Calculated properties

crystal; space group; system; measured; functional; remark; result
Si2Te; Cmcm; electron carriers; -; r²SCAN with spin–orbit coupling; The undoped crystal's own electrons and holes change the coefficient by 10 μV/K or more up to 10²⁰ per cm³ at 300 K, up to 10²⁰ at 600 K and up to 10²¹ at 900 K, and the second set's often at heavier doping and lower temperature too. Those values, of which some even have their sign reversed, hang on the overlap, and on giving electrons and holes the same relaxation time. r2SCAN can close a real gap. HSE06 gives these bands a gap of 0.05 eV; "S at carrier concentration 1e+18 cm⁻³ and T = 900 K -24 μV/K; S at carrier concentration 1e+19 cm⁻³ and T = 900 K -26 μV/K; S at carrier concentration 1e+20 cm⁻³ and T = 900 K -49 μV/K; S at carrier concentration 1e+21 cm⁻³ and T = 900 K -106 μV/K"
In2HfF11; Ibam; -; -; r2SCAN; -; me* 29.00 m_0
Sn2Co4MnTi; P4/nmm; -; -; AM05; -; magnetic moment per atom 0.87 μ_B/atom
BeZn3O4; Pmn2_1; -; -; r2SCAN; -; E_form -1.95 eV per atom
AlCoMnTa; F-43m; (110) biaxial strain, ε = +0.8%; -; HSE03; -; calculated direct band gap 1.208 eV
InWO4; Cmmm; +3% equibiaxial strain in (001), other strain components zero; -; HSE06; -; lowest optical phonon frequency at Γ (imaginary shown as negative) 102.6 cm-1
Mg4GeSi; P4/mmm; -; -; r²SCAN with spin–orbit coupling; The undoped crystal's own electrons and holes change the coefficient by 10 μV/K or more up to 10¹⁹ per cm³ at 600 K and up to 10²⁰ at 900 K, and the second set's often at heavier doping and lower temperature too. Those values hang on the gap, and on giving electrons and holes the same relaxation time. r2SCAN usually makes a gap too narrow. HSE06 gives these bands a gap of 0.39 eV; "Seebeck coefficient at zero doping and T = 300 K -70 μV/K; Seebeck coefficient at zero doping and T = 600 K -4 μV/K; Seebeck coefficient at zero doping and T = 900 K 4 μV/K"
In2Sb2S3Se3; R3m; (0001) biaxial strain, ε = -1%; -; optB88-vdW; -; calculated direct band gap 1.056 eV
A15 AuV3; -; (110) biaxial strain, ε = +1.6%; -; PBEsol; -; lowest optical phonon frequency at Γ (imaginary shown as negative) 75.69 cm-1
Zn2CdMgTe4; Amm2; -; -; r²SCAN+D3(BJ); -; average volume per atom 30.9 Å³ per atom
Rh3BaSi6; Cmcm; -; -; r2SCAN; -; E_form -0.51 eV per atom
K2ZrB2O6; R-3m; Be_{B}; -; r²SCAN with HSE06 band edges; further charges may be stable; "ε(-1/0) − Ev 1.06 eV; Ec − ε(-1/0) 4.24 eV"
Sc2UCa3P6; C2/m; -; -; r2SCAN; -; splitting of the top two valence bands 0.00 eV
ottemannite ditin trisulfide; Pnma; -; -; r²SCAN0; -; calculated direct band gap 2.51 eV
Y2SCl4; C2/c; -; -; r2SCAN; -; "E above hull 11 meV atom⁻¹; cohesive energy Ec 4.91 eV per atom; density 3.57 g/cm3"
Si4N5; C2/m; -; -; r2SCAN; -; average volume per atom 12.7 Å³ per atom
cadmium monoxide; P3m1; Al_{Cd} (site 2 of 6), 1/24 substitution; -; SevenNet-l3i5 (machine-learned potential); -; energy of substitution -4.51 eV
In2Ca3N4; C2/c; -; -; r2SCAN; -; "hole effective mass along a direction 7° from [101] 0.42 m_0; hole effective mass along a direction 26° from [10−1] 1.4 m_0; hole eff. mass (b direction) 1.6 m_0"
Fe6WO12; R-3; -; -; r2SCAN; -; "largest atom-resolved magnetic moment 3.79 Bohr magnetons; saturation magnetization 0.00 T; ferromagnetic stabilization energy relative to the lowest competing magnetic order -187 meV per magnetic atom"
Zr3Ni2; Immm; -; -; r2SCAN; -; "interband ε2 at 3 eV 15; interband ε2 at 5 eV 7.5"
ZnMg2S3; Cc; Vac_{S}, 4a site at (0.38, 0.08, 0.13); -; r²SCAN with HSE06 band edges; -; "number of unpaired spins in charge state +2 0.00; number of unpaired spins in charge state 0 0.00; number of unpaired spins in charge state -1 1; number of unpaired spins in charge state -2 0.00"
Al2IrCo; P4/mmm; m/n superlattice, m = 1, n = 1; -; HSE06; -; calculated band gap 0.00 eV
CuNbGe2; P4/nmm; -; -; r2SCAN; -; "ωp 1.88 eV; root-mean-square Fermi velocity 2.75 ×10⁵ m/s; bulk resistivity × electron mean free path 45.6 ×10⁻¹⁶ Ω m²; minimum plasma frequency 1.76 eV; plasma frequency along the direction where it is highest 1.93 eV; product of resistivity and electron mean free path along the most favourable axis 42.1 ×10⁻¹⁶ Ω m²"
Ga2Ru; Fddd; -; formation enthalpy -123 kJ/mol, or -0.425 eV per atom (by direct synthesis calorimetry); rVV10; -; E_form -0.32 eV per atom